Computed values

| Compound | Space group | System | Functional | Remark | Result | expt. |
|---|---|---|---|---|---|---|
| CaScPt2Ga | I-4m2 | - | r²SCAN | - | bulk modulus 104 GPa | - |
| orthorhombic Sr2Si2O5(OH)2·H2O | Fdd2 | - | r²SCAN | - | nearest neighbours (H–O) 0.99 Å; nearest neighbours (Si–O) 1.60 Å; nearest neighbours (Sr–O) 2.46 Å | - |
| In0.5Al0.1875Ga0.3125P/GaAs on GaAs(110) | - | - | HSE06 + spin-orbit coupling | - | electron barrier from the first layer into the second -0.273 eV; hole barrier from the first layer into the second -0.575 eV; calculated first layer's gap 2.15 eV; calculated second layer's gap 1.30 eV | - |
| rhombohedral RbGdS2 (rubidium gadolinium sulfide) | R-3m | (10-14) surface plane, top layer S, then RbGd | r²SCAN+rVV10 | - | tensile surface stress averaged over directions 0.5 N/m | - |
| hexagonal BP | P-6m2 | uniaxially strained by -2% along [1-100] | r²SCAN+rVV10 | without LO-TO splitting | highest zone-center phonon 1020 cm⁻¹ | unstrained BP (zinc blende, F-43m): highest zone-centre phonon = 794 cm⁻¹ (300 K, Raman scattering) |
| tetragonal BaAcMnO4 (barium actinium manganese oxide) | I4mm | - | r²SCAN | - | Curie temperature 362 K; mean field temperature 669 K; Curie Weiss temperature 669 K; magnon bandwidth 171 meV | - |
| orthorhombic Eu-Mg-Al compound EuMgAl3 | F222 | - | HSE06 | - | volume 23 Å³ per atom | - |
| K2S3 (010) grown on Cu2ZnSnS4 (100), fit 2 | - | - | r²SCAN+rVV10 | - | shortest distance across 2.20 Å | - |
| KPO3 | P21/c | Ba on K's site, site 4e at 0.31 0.74 0.9, in the growth that favours it most | r²SCAN with HSE06 band edges | - | formation energy with Fermi level at valence band top (charge +1) -3.39 eV; formation energy with Fermi level at valence band top (charge 0) 2.49 eV; formation energy with Fermi level at valence band top (charge -1) 7.36 eV | - |
| LaSn2S4 | Cmcm | - | r²SCAN+rVV10 | - | colour CIELAB (L*) 68; colour CIELAB (a*) -3; colour CIELAB (b*) -3; colour CIELAB (C*) 5 | - |
| TiRu2P3 | P21/c | - | r²SCAN+rVV10 | - | density 6.83 g/cm³; energy above competing phases 86 meV/atom; cohesive energy 5.65 eV/atom; states at Fermi level 0.43 per eV per atom | - |
| CuCrTiS4 | P2 | - | HSE06 | - | calculated band gap 1.0 eV | - |